CoO2Se2Sr2Zn (P3m1, #156) was studied in BLYP (remark: not the ground state), where its largest local magnetic moment (spin contribution) equals 2.431 μB.

Within LDA, O6Ta2V (P4_2/mnm, #136) (biaxially strained by +3% in the (001) plane) (remark: not the ground state) is found to have a largest local magnetic moment (spin contribution) of 2.358 μB.

a Cl4F2Rb2V(110) slab (C2/m, #12) (t_film = 5.6 Å) was studied in r2SCAN, where its largest local magnetic moment (spin contribution) equals 0.802 μB.

Within PBEsol, rosiaite-type NiO6Sb2 (pressure: 3 GPa) is found to have a largest local magnetic moment (spin contribution) of 1.593 μB. Measurements on NiO6Sb2 (P42/mnm) at ambient pressure find an ordered moment of 1.6 μB (for Ni, 1.5 K, neutron powder diffraction).

FeHfHg4 (F-43m, #216) was studied in HSE06, where its largest local magnetic moment (spin contribution) equals 3.270 μB.

BaMnO8Sb2 (C2/m, #12) (↑↑↓) was studied in PBEsol, where its largest local magnetic moment (spin contribution) equals 2.655 μB and its energy difference ΔE with respect to the FM-initialised solution equals -11.88 meV per Mn atom.

Within HSE06, ClCoF (P2_1/m, #11) (parallel (FM) spin order) is found to have a largest local magnetic moment (spin contribution) of 2.706 μB.

Within r2SCAN, Ba5Cr5O14 (P-3m1, #164) (remark: not the ground state) is found to have a largest local magnetic moment (spin contribution) of 2.387 μB. As measured, it has an ordered moment of 2.1 μB (5-layer polytype, for Cr, 5 K, neutron powder diffraction).

a F4NaV(001) slab (P2_1/c, #14) (t_film = 7.3 Å) was studied in HSE06, where its largest local magnetic moment (spin contribution) equals 1.605 μB.

Within LDA, Cu2MnGa (Fm-3m) (spins parallel) is found to have a largest local magnetic moment (spin contribution) of 3.107 μB.

KRuO3 (P21/c) (+0.5% biaxial strain in the (001) plane) was studied in r2SCAN+D3(BJ)-ATM, where its largest local magnetic moment (spin contribution) equals 0.483 μB.

Within PBEsol, an O substitutional on F in Cl2CsFHg (P2_1/m, #11) (1-in-6 replacement) (remark: doubtful: two programs disagree under PBEsol) is found to have a largest local magnetic moment (spin contribution) of 0.645 μB.

Within HSE12, Eu4GeSTe4 (I4mm, #107) is found to have a largest local magnetic moment (spin contribution) of 6.960 μB.

Se3V2 (P-31c, #163) was studied in HSE06, where its largest local magnetic moment (spin contribution) equals 2.050 μB.

Within SCAN, CoLu (Pm-3m, #221) is found to have a largest local magnetic moment (spin contribution) of 1.167 μB.

MnPb4 (Fmmm, #69) (biaxially strained by +2% in the (001) plane) was studied in r2SCAN (remark: not the ground state), where its largest local magnetic moment (spin contribution) equals 3.980 μB, its strain-induced change in total energy equals 6.645 meV per atom and its ⟨σ∥⟩ (tension positive) equals 1.841 GPa.

DyCu2Ga2 (I4/mmm) was studied in PBEsol+SOC, where its largest local magnetic moment (spin contribution) equals 4.568 μB and its maximum absolute local orbital moment equals 3.257 μB.

Within r2SCAN, Ba3SrCo2O9 (P-3m1) (on the lattice of Ba3SrIr2O9) is found to have a largest local magnetic moment (spin contribution) of 1.388 μB.

F6SrV (R-3m, #166) was studied in revTPSS, where its largest local magnetic moment (spin contribution) equals 0.922 μB.

Ga3GdO6 (R3, #146) was studied in r2SCANh, where its largest local magnetic moment (spin contribution) equals 6.917 μB and its alloy formation enthalpy from the R-3c parent compounds Ga2O3 and Gd2O3 equals 51.62 meV per atom.

Within r2SCAN, H6MnNa3 (R-3, #148) (under biaxial strain of -3.6% in the (11-20) plane, other dimensions fixed) is found to have a largest local magnetic moment (spin contribution) of 1.651 μB, a strain-induced change in total energy of 8.100 meV per atom and a ⟨σ∥⟩ (tension positive) of -3.556 GPa.

Mn3TaZr2 (P4/mmm, #123) was studied in r2SCAN (remark: doubtful), where its largest local magnetic moment (spin contribution) equals 3.036 μB.

Within r2SCAN, Br6Rb2Re (Fm-3m, #225) (remark: not the ground state) is found to have a largest local magnetic moment (spin contribution) of 2.203 μB.

CrPt3 (P6_3/mmc, #194) (parallel (FM) spin order) was studied in AM05, where its largest local magnetic moment (spin contribution) equals 2.282 μB. Experiment gives CrPt3 (Pm-3m) an ordered moment of 2.88 μB (for Cr, polarized neutron diffraction).